Formula	Symmetry	System	Method	Remark	Result	measured
Sb0.533Bi1.467Te3	R-3m, No. 166	substitutionally disordered alloy	r2SCAN+rVV10	-	E_f -0.23 eV/atom	-
ordered GaI0.5Br1.5	Cm, No. 8	-	r2SCAN+D3(BJ)	-	volume per atom 35.2 Å^3/atom	-
ordered In0.5Ga1.5O3	P-1, No. 2	In_Ga center, Wyckoff 2i, x = 0.42, y = 0.69, z = 0.82, growth conditions giving the defect its lowest formation energy	r2SCAN with HSE06 band edges	-	E_form at the VBM (q = 0) 0.17 eV	-
chalcopyrite zinc tin diphosphide	I-42d, No. 122	uniaxial strain ε = -1.5% along [110]	PET-OMat-S (machine-learned potential)	-	κl,avg (300 K) 34.84 W/m-K; κL (⊥ c, 300 K) 34.03 W/m-K; lattice contribution to the c-axis thermal conductivity at 300 K 36.46 W/m-K; mean κ_lat of the monoisotopic crystal at T = 300 K 39.80 W/m-K	unstrained ZnSnP2 (I-42d): thermal conductivity = 4.2 W/(m K) (polycrystal, 300 K, flash thermal diffusivity)
delafossite AgRhO2	R-3m	Sr on Ag's site	r2SCAN with HSE06 band edges	further charges may be stable	E(+1/0) - E_VBM 2.06 eV; donor ionization energy (+1/0) 0.04 eV	-
BaRuCl6	C2/c	-	r2SCAN+rVV10	-	nearest-neighbour bond length d(Ru–Cl) 2.30 angstrom; nearest-neighbour bond length d(Ba–Cl) 3.17 angstrom	-
Sc2 Sr1 Zn9	R-3m, No. 166	-	DFT-r2SCAN	-	bandwidth of hyperbolic dispersion 0.00 eV; interband ε2 averaged over 800–2500 nm 46	-
Lu2 O7 Ta2 (1 0 0) surface	Fd-3m, No. 227	5 O termination above O and, on the other side, O termination above Lu2Ta2	DFT-r2SCAN	-	azimuthally averaged mean surface stress (tensile > 0) -0.7 N/m	-
Co1 Ga3 Na3 O8	R-3m, No. 166	-	r2SCAN+U	-	Curie-Weiss temperature θCW -1.6 K	-
Mg3HgTe4	P-43m	interstitial H	r2SCAN+rVV10 with HSE06 band edges	-	E(+1/-1) - E_VBM 1.32 eV; E_CBM - E(+1/-1) 0.67 eV	-
Os1 Sc2 Si2	Pbam, No. 55	-	DFT-r2SCAN	-	magnetic moment 0.00 μB per atom	-
Bi1 F6 K2 Rb1	R3, No. 146	under biaxial strain of +3% in the (11-20) plane, other dimensions fixed	DFT-r2SCAN	-	average nearest-neighbor distance 2.405 angstrom; minimum distance from K to its nearest neighbors 2.655 angstrom; longest K–X distance (X = first-shell neighbor) 2.777 angstrom	-
Gd1 O4 Pd2	I41/a, No. 88	-	DFT-r2SCAN	-	K0 171 GPa	-
Fe3 Ni2 O24 P6 Sb1	R3, No. 146	-	r2SCAN+U	-	conduction-band density-of-states effective mass 20 m0; effective density of states for electrons at T = 300 K 2.2e+21 per cm³; spacing of the two lowest conduction bands in the spin channel of the CBM 0.01 eV; separation between the spin-up and spin-down conduction band minima 0.12 eV; hole effective mass 3.6 m0; valence-band density-of-states effective mass 3.8 m0	-
Br2 Cl4 Rb2 Re1	I4/mmm, No. 139	-	r2SCAN+rVV10	-	distance to the convex hull 4 meV/atom; cohesive energy (E_coh) 3.51 eV/atom; density ρ 4.27 g/cm3; DFT+SOC formation energy -1.512 eV/atom	-
Cr1 Ir3	Pm-3m, No. 221	uniaxial strain ε = -0.75% along [111]	OFR2	-	magnetic moment 0.31 μB per atom	-
La1.792In0.208O3	Ia-3, No. 206	substitutionally disordered alloy	DFT-HSE06	-	calculated band gap including spin-orbit coupling 4.51 eV; calculated minimum direct energy gap 4.68 eV; calculated band-gap bowing 2.37 eV	-
Cu1 Ge1 Ti1	I4/mmm, No. 139	-	DFT-r2SCAN	-	ρλ along the c-axis 22.41 10⁻¹⁶ Ω m²	-
amorphous HfO2/crystalline Nb3HfN4 interface, with 2 interfacial O atoms per nm²	-	-	DFT-r2SCAN	a learned potential made the glass	Φm,vac (separated metal slab) 4.954 eV; work of separation W_sep without relaxation 3.870 J/m2	-
As1 Br1 F6 Rb2	C2/m, No. 12	-	DFT-HSE06	-	calculated bandgap energy 4.37 eV	-
CuAsTeSe	Pnma	-	HSE06+D3	-	E_f -0.08 eV/atom	-
As2 Ca1 Pd1	Cmcm, No. 63	-	DFT-r2SCAN	-	stiffness coefficient c44 13.8 GPa; stiffness coefficient c55 11.3 GPa; stiffness coefficient c66 30.0 GPa	-
Cu1 Sc3 Te2 Y3	P-62m, No. 189	-	DFT-r2SCAN	-	mean Bader basin volume V_Bader of Y 19.7 Å³; mean Bader basin volume V_Bader of Sc 17.5 Å³; mean Bader basin volume V_Bader of Cu 32.5 Å³; mean Bader basin volume V_Bader of Te 38.5 Å³	-
4H-Ag	P63/mmc	Zn substituting for Ag (site 2 of 2), 1 in 36	HSE12s	-	N(E) within ~0.4 eV of EF 0.212 states/eV per atom	-